DFT results

Experiment gives VAl3 (I4/mmm) a formation enthalpy of -111 kJ/mol (at 298 K, by calorimetry). Calculations on D022 VAl3 (I4/mmm) with optPBE-vdW yield a formation enthalpy of -0.29 eV/atom. With DFT-LDA, we obtain for Ba1 Br2 Cl2 In2 (C2/m, no. 12) (remark: doubtful: it includes the strain energy of another functional's geometry) a formation enthalpy of -1.51 eV/atom. With DFT (PBEsol), we obtain for ScTiN2 (R-3m) a formation enthalpy of -2.01 eV/atom. With PET-OMat-S+D3(BJ) (machine-learned potential), we obtain for Cl1 H2 I3 La2 (P3m1, no. 156) a formation enthalpy of -1.71 eV/atom. Calculations on Bi1 In3 Te6 (P21/m, no. 11) with r²SCAN+rVV10 yield a formation enthalpy of -0.31 eV/atom. Calculations on Ca1 Ir1 Sn2 (Cmcm, no. 63) with SCAN (remark: doubtful: it includes the strain energy of another functional's geometry) yield a formation enthalpy of -0.67 eV/atom. With HSE06+D3(BJ), we obtain for C6H21GaN3P (Cc, no. 9) (remark: doubtful: the cell isn't fully relaxed) a formation enthalpy of -0.15 eV/atom. Calculations on Cs1 F8 Nb1 Tl2 (P2/m, no. 10) with r2SCAN meta-GGA yield a formation enthalpy of -2.85 eV/atom.